compound; symmetry; measured; method; result
intermetallic Y₃Mg₃PtCu₂; No. 189; -; DFT (r2SCAN); "energy above hull 26 meV/atom; cohesive energy 3.89 eV/atom; states at Fermi level 0.96 per eV per atom; unenhanced Sommerfeld coefficient 20.25 mJ/(mol K²); density 5.70 g/cm³; formation energy with spin-orbit coupling -0.445 eV/atom"
intermetallic CoPtAl₂; No. 4; -; PBEsol+DMFT; electronic heat capacity coefficient γ 12.956 mJ/(mol K²)
La2GdMg3Pt2Au; Amm2; -; DFT (r2SCAN); "energy above hull 5 meV/atom; cohesive energy 4.41 eV/atom; states at Fermi level 0.69 per eV per atom; unenhanced Sommerfeld coefficient 14.67 mJ/(mol K²); density 8.66 g/cm³; formation energy with spin-orbit coupling -0.872 eV/atom"
W2CuP3; C2/m; -; DFT (r2SCAN); "energy above hull 63 meV/atom; cohesive energy 5.29 eV/atom; states at Fermi level 0.34 per eV per atom; unenhanced Sommerfeld coefficient 4.86 mJ/(mol K²); density 10.07 g/cm³; formation energy with spin-orbit coupling -0.270 eV/atom"
intermetallic Co₂Al₉; No. 14; cohesive energy = 3.88 eV per atom (monoclinic, derived from measured formation enthalpy and elemental cohesive energies), density = 3.572 g/cm³ (X-ray); DFT (r2SCAN); "energy above hull 0.0 meV/atom; cohesive energy 4.08 eV/atom; states at Fermi level 0.23 per eV per atom; unenhanced Sommerfeld coefficient 5.9 mJ/(mol K²); density 3.71 g/cm³"
scandium zirconium tantalum carbide (ScZrTa₂C₄); No. 139; -; DFT (r2SCAN); "energy above hull 39 meV/atom; cohesive energy 7.85 eV/atom; states at Fermi level 0.19 per eV per atom; unenhanced Sommerfeld coefficient 3.52 mJ/(mol K²); density 9.64 g/cm³; formation energy with spin-orbit coupling -0.832 eV/atom"
intermetallic BaIrAuGa₂; No. 123; -; DFT (r2SCAN); "energy above hull 88 meV/atom; cohesive energy 4.23 eV/atom; states at Fermi level 0.30 per eV per atom; unenhanced Sommerfeld coefficient 3.55 mJ/(mol K²); density 9.09 g/cm³; formation energy with spin-orbit coupling -0.572 eV/atom"
intermetallic BaMgAg₂Zn; No. 44; -; DFT (r2SCAN); "energy above hull 67 meV/atom; cohesive energy 2.37 eV/atom; states at Fermi level 0.42 per eV per atom; unenhanced Sommerfeld coefficient 4.95 mJ/(mol K²); density 5.97 g/cm³"
Zn2Ge3O8; P4332; -; a learned potential, harmonic, at constant volume, without any electrons' part, on a structure that the potential relaxed and DFT didn't; harmonic heat capacity at 298 K by a learned potential 228 J/(mol K)
AgPN2; I-42d; -; DFT (r2SCAN); "isochoric heat capacity (50 K) 15.6 J/(mol K); isochoric heat capacity (100 K) 29.6 J/(mol K); isochoric heat capacity (200 K) 50.8 J/(mol K); isochoric heat capacity (298 K) 66.0 J/(mol K); isochoric heat capacity (600 K) 86.8 J/(mol K); isochoric heat capacity (1000 K) 94.4 J/(mol K)"
YSc3Au2; Pmc21; -; DFT (r2SCAN); "energy above hull 12 meV/atom; cohesive energy 4.55 eV/atom; states at Fermi level 0.64 per eV per atom; unenhanced Sommerfeld coefficient 9.00 mJ/(mol K²); density 7.58 g/cm³; formation energy with spin-orbit coupling -0.756 eV/atom"
Cr7Ga3; C2/m; -; PBEsol+DMFT; electronic heat capacity coefficient γ 49.00 mJ/(mol K²)
NiSe2; P63mc; NiSe2 (Pa-3): Sommerfeld coefficient = 8.49 mJ/(mol K²) (by heat capacity); PBEsol+DMFT; electronic heat capacity coefficient γ 3.861 mJ/(mol K²)
intermetallic TaIrRh; No. 194; -; PBEsol+DMFT; electronic heat capacity coefficient γ 4.926 mJ/(mol K²)
barium rhodium germanide (Ba₃Rh₄Ge₁₆); No. 139; -; DFT (r2SCAN); "energy above hull 33 meV/atom; cohesive energy 4.32 eV/atom; states at Fermi level 0.46 per eV per atom; unenhanced Sommerfeld coefficient 25.1 mJ/(mol K²); density 6.89 g/cm³"
lanthanum aluminum germanide (La₁₂AlGe₅); No. 71; -; DFT (r2SCAN); "energy above hull 84 meV/atom; cohesive energy 4.51 eV/atom; states at Fermi level 0.73 per eV per atom; unenhanced Sommerfeld coefficient 31.0 mJ/(mol K²); density 6.15 g/cm³"